r2SCAN+rVV10 with HSE06 band edges gives magnesium on the mercury site in MgHg2S3 [Imm2, No. 44] (in the growth that favours it most) a defect formation energy at the valence band maximum (q = +2) of 0.81 eV and a defect formation energy at the valence band maximum (q = 0) of 0.01 eV. r²SCAN predicts that the (110) surface of ScAu [Pm-3m] (ending in ScAu over ScAu) has a work function φ of 3.70 eV. HSE gives C9H4N2O4Pb [P21/c, No. 14] a calculated E_g (direct) of 4.05 eV, a calculated SOC-corrected band gap of 3.99 eV and a calculated minimum direct band gap with spin-orbit coupling of 3.99 eV. HSE06 with spin–orbit coupling predicts that conduction-band electrons in tolovkite (IrSbS) [P213, No. 198] has a Seebeck coefficient (1e+18 cm⁻³ doping, 300 K) of -659 uV/K, a Seebeck coefficient (1e+19 cm⁻³ doping, 300 K) of -461 uV/K, a Seebeck coefficient (1e+20 cm⁻³ doping, 300 K) of -268 uV/K and a Seebeck coefficient (1e+21 cm⁻³ doping, 300 K) of -113 uV/K. r2SCAN+D3(BJ)-ATM predicts that Na3ScCl6 [R-3, No. 148] has a ⟨ε_∞⟩ of 2.705, a directionally averaged long-wavelength refractive index of 1.645 and a birefringence Δn (n_e − n_o) of 0.038. GGA-PBEsol predicts that Cs2AgBiBr6 [Fm-3m] (remark: without LO-TO splitting) has a top zone-centre optical mode of 175 cm⁻¹. Experimentally, it has a highest zone-centre phonon of 177.3 cm⁻¹ (single crystal, multi-wavelength Raman spectroscopy). HSE predicts that Fe2PoCl8 [C2/m, No. 12] has a size of the largest magnetic moment inside any iron atomic sphere of 3.43 μ_B. HSE06 with spin–orbit coupling predicts that LaMg3As3 [P63/mmc, No. 194] has an a-axis electrical conductivity per relaxation time σ/τ of the undoped material at 600 K of 0.00011 ×10¹⁸ per Ω m s and an a-axis electrical conductivity per relaxation time σ/τ of the undoped material at 900 K of 0.010 ×10¹⁸ per Ω m s. r²SCAN predicts that Fe2Pd5Pt5 [C2/m, No. 12] (remark: metallic, and in good metals electrons carry most of the heat) has a B/G of 2.82, a longitudinal wave velocity of 4.58 km s⁻¹, a v_t of 2.25 km s⁻¹, a Debye-averaged speed of sound of 2.52 km s⁻¹, a θ_D of 306 K and an amorphous limit of the lattice thermal conductivity of 0.84 W m-1 K-1. r²SCAN predicts that Sc2MoO5 [P21/c, No. 14] has an average volume per atom of 11.3 A^3/atom. r²SCAN predicts that SrGaGe [P-6m2, No. 187] has a Bader partial charge averaged over Sr sites of 1.35 e, a Bader partial charge averaged over Ga sites of -0.36 e and a Bader partial charge averaged over Ge sites of -0.98 e. r²SCAN gives Sr7Ag2Au2 [Imm2, No. 44] a density of states at the Fermi energy of 0.63 per eV per atom. r²SCAN gives Sr2MgH6 [P-3m1, No. 164] a nearest-neighbour bond length d(Mg–H) of 1.94 Å and a nearest-neighbour bond length d(Sr–H) of 2.56 Å. r²SCAN predicts that NaFeSe2 [C2/c, No. 15] has an electric field gradient V_zz at Na of -0.64 ×10²¹ V/m², a Na quadrupolar asymmetry parameter η_Q of 0.60, a Na quadrupolar coupling constant C_Q (absolute value) of 1.61 MHz, a frequency of the uppermost Na NQR line of 0.854 MHz, an electric field gradient V_zz at Fe of 1.64 ×10²¹ V/m² and a Fe quadrupolar asymmetry parameter η_Q of 0.79. SevenNet-0 (machine-learned potential) predicts that InSn [P4/mmm, No. 123] (-1% uniaxial strain along [100]) has an E_strained − E_unstrained of 0.109 meV per atom and a uniaxial stress (+ tensile, − compressive) of -0.123 GPa. r²SCAN predicts that Zn3Se2Te [Imm2, No. 44] (+3% biaxial strain in the (001) plane) has a wavenumber of the lowest-lying optical phonon at the Brillouin zone centre (negative if imaginary) of 64.05 cm⁻¹, a ⟨ε_∞⟩ of 7.028 and a directionally averaged long-wavelength refractive index of 2.651. PBEsol+D3(BJ) predicts that ordered Mg0.25Zn0.5Cd0.25Te0.25S0.25Se0.5 [Pm, No. 6] has an enthalpy of formation of -0.66 eV/atom. r²SCAN gives SrPdSbO6 [P312, No. 149] an electric field gradient V_zz at Sr of -5.83 ×10²¹ V/m², a Sr quadrupolar asymmetry parameter η_Q of 0.00, a Sr quadrupolar coupling constant C_Q (absolute value) of 43.0 MHz, a frequency of the uppermost Sr NQR line of 7.17 MHz, an electric field gradient V_zz at Sb of 5.29 ×10²¹ V/m² and a Sb quadrupolar asymmetry parameter η_Q of 0.00. HSE gives BaVWO6 [C2, No. 5] a size of the largest magnetic moment inside any vanadium atomic sphere of 0.79 μ_B. r²SCAN predicts that SrIrAl2 [R-3m, No. 166] has an enthalpy of formation of -0.69 eV/atom. HSE06 with spin–orbit coupling predicts that hole transport in defect chalcopyrite HgAl2Te4 has a Seebeck coefficient (1e+18 cm⁻³ doping, 300 K) of 393 uV/K, a Seebeck coefficient (1e+19 cm⁻³ doping, 300 K) of 221 uV/K, a Seebeck coefficient (1e+20 cm⁻³ doping, 300 K) of 123 uV/K and a Seebeck coefficient (1e+21 cm⁻³ doping, 300 K) of 48 uV/K. HSE predicts that a ruthenium-on-rhodium substitution in Ca2LaRh [Cmcm, No. 63] (1 in 6) has a DOS near E_F (about ±0.4 eV) of 0.592 states/eV per atom. r²SCAN gives Sr2NiAu [P63/mmc, No. 194] (remark: doubtful: two programs disagree under PBEsol) a length of lattice vector c of 15.63 Å. GGA-PBEsol gives CSi4 [I41/amd, No. 141] a bulk modulus K of 120 GPa.